Simulation summary

Cs2VCl4F2 (#12); r2SCAN+U+rVV10; Neel temperature: 0.80 K; mean field temperature: 2.1 K; Curie Weiss temperature: -0.80 K; magnon bandwidth: 1.4 meV; fastest magnon speed: 0.80 km/s
ZnInGaSe3S (#1); r2SCAN and r2SCAN+rVV10; highest polar longitudinal frequency: 352 cm-1
BaCaPd4In2 (P-6m2); DFT-r2SCAN; mean Bader basin volume (Ba): 28.9 Å³; mean Bader basin volume (Ca): 13.9 Å³; mean Bader basin volume (Pd): 24.4 Å³; mean Bader basin volume (In): 23.2 Å³
BaAu3Zn2 (#63); DFT-r2SCAN; resistivity times mean free path along worst axis: 32.2 ×10⁻¹⁶ Ω m²
Ca3LaZn4 (#123); DFT-r2SCAN; plasma frequency: 4.16 eV; rms Fermi velocity: 5.21 ×10⁵ m/s; resistivity times mean free path: 15.9 ×10⁻¹⁶ Ω m²; lowest plasma frequency: 3.06 eV; highest plasma frequency: 4.62 eV; resistivity times mean free path along best axis: 13.0 ×10⁻¹⁶ Ω m²
Cd4Zn2Se5Te (#156), 1 GPa; Stillinger-Weber (force field); lowest optical phonon at the zone centre (negative if imaginary): 31.42 cm⁻¹
Hf2Ni9Ge (P4/mmm); DFT-r2SCAN; states at Fermi level with spin-orbit coupling: 0.15 per eV per atom
MgPd5Au2 (#139); DFT-r2SCAN; electrons per atom (filled shells, Pd 4d): 9.4; band centre from the Fermi level (filled shells, Pd 4d): -2.33 eV; electrons per atom (filled shells, Au 5d): 9.7; band centre from the Fermi level (filled shells, Au 5d): -4.31 eV
VMoSi2 (Pmm2); DFT-PBEsol; lowest optical phonon at the zone centre (negative if imaginary): 165.3 cm⁻¹; electron-phonon coupling constant λ: 0.429; electrons' mean free path at 300 K: 5.024 nm
Ba4Mn3O7(BO3) (#38); r2SCAN+U (remark: without LO-TO splitting); top optical phonon: 1290 cm-1
Eu2IrGa3 (#194); DFT-r2SCAN; percent change of axes for 1 percent of volume (a): 0.42; percent change of axes for 1 percent of volume (c): 0.16
Sr3B6O11F2 (#4), hole carriers; HSE06 + spin-orbit coupling (remark: The holes are so heavy that they may hop rather than move in bands, which the calculation assumes); Seebeck coefficient at 900 K (doping 1e+18 per cm³): 781 μV/K; Seebeck coefficient at 900 K (doping 1e+19 per cm³): 582 μV/K; Seebeck coefficient at 900 K (doping 1e+20 per cm³): 383 μV/K; Seebeck coefficient at 900 K (doping 1e+21 per cm³): 178 μV/K
ordered Zn0.75Cd0.25Te (#38); SOGGA11; mean electronic relative permittivity: 6.683; long-wavelength refractive index (mean over directions): 2.585
Sr2Pd3CuGa4 (#115); DFT-r2SCAN; interband ε2 (0.5 eV): 82; interband ε2 (0.75 eV): 54; interband ε2 (1 eV): 36; interband ε2 (1.25 eV): 26; interband ε2 (1.5 eV): 22; interband ε2 (2 eV): 11
BaPtS3 (P63/mmc); DFT-PBEsol; energy of formation: -1.05 eV/atom
Zr2Fe3Si (#194); DFT-r2SCAN; net moment: 0.74 μB/atom
RhIr5Ga6 (Cmmm); DFT-r2SCAN; unscreened plasma energy of free electrons: 4.78 eV; least unscreened plasma energy over polarisations: 4.61 eV; lowest plasmon: 19.81 eV; sunlight absorbed by an opaque piece: 46 %; daylight through a 10 nm film: 28 %; width of hyperbolic range: 0.00 eV
Lu2ZnNi2 (#71), uniaxial strain ∥ [100]: -3%; DFT-PBEsol; density of states within about 0.2 eV of the Fermi level: 0.670 states/eV per atom; energy relative to the unstrained cell: 5.631 meV/atom; uniaxial stress, positive in tension: -3.276 GPa
Y6MnSi2S14 (P3); r2SCAN and PBEsol+U; highest polar longitudinal frequency: 576 cm-1
SrMg2P2 (#139); DFT-PBEsol (remark: doubtful); mean electronic relative permittivity: 9.496; long-wavelength refractive index (mean over directions): 3.082
Ca3Cu4Zn4 (#217); DFT-r2SCAN; net moment: 0.00 μB/atom
Li2NiBr5 (Cm), -0.8% biaxial strain in the (010) plane; HSE12; largest spin moment on one atom: 1.145 μB
Rh2VSn (#139); vdW-DF3-opt2; spin moment of V: 1.06 μB
La8P3Se4S (#166); r2SCAN+rVV10; field gradient Vzz (P): -0.38 ×10²¹ V/m²; field gradient's asymmetry (P): 0.83; field gradient Vzz (S): 0.50 ×10²¹ V/m²; field gradient's asymmetry (S): 0.00; quadrupole coupling size (S): 0.834 MHz; highest NQR line (S): 0.417 MHz
Zr2MoO6 (#2); r2SCAN+U; elastic constant (C24): -2.7 GPa; elastic constant (C25): -5.3 GPa; elastic constant (C26): -9.1 GPa; elastic constant (C34): 41.8 GPa; elastic constant (C35): 11.7 GPa; elastic constant (C36): 2.3 GPa
LaIrZn11 (#12); DFT-r2SCAN; permittivity at 633 nm (ε1): -6.1; permittivity at 633 nm (ε2): 21
InAlSe3 (#169); r2SCAN+rVV10; gap slope with pressure: -16.3 meV/GPa; calculated gap slope with log volume: 0.54 eV; calculated least direct gap slope with log volume: -1.53 eV; hydrostatic bulk modulus: 33.2 GPa
Ba2Ni3O8 (C2/m), at 300 K; r2SCAN+U; frequency below which heat is carried (50%): 65 cm-1; frequency below which heat is carried (90%): 251 cm-1
CuIn2AsTe2 (#119), for T = 300 K; r2SCAN+rVV10; lattice thermal conductivity (a): 9.8 W/(m K); lattice thermal conductivity (b): 9.8 W/(m K); lattice thermal conductivity (c): 6.6 W/(m K)
Ag2Au4Sn (#65); DFT-r2SCAN; colour CIELAB (L*): 89; colour CIELAB (a*): -1; colour CIELAB (b*): 9; colour CIELAB (C*): 9
ordered Ti2NbGa0.5Al0.5H (#5), spin-orbit: if heavy; isotropic Eliashberg theory in r2SCAN; superconducting temperature by isotropic Eliashberg theory: 2.2 K
orthorhombic YbFeO3; HSEsol; lattice constant a: 5.514 Å; lattice constant b: 7.506 Å; lattice constant c: 5.181 Å; vs expt.: a = 5.557, b = 7.57, c = 5.233 Å (diffraction, on the paper's own axes)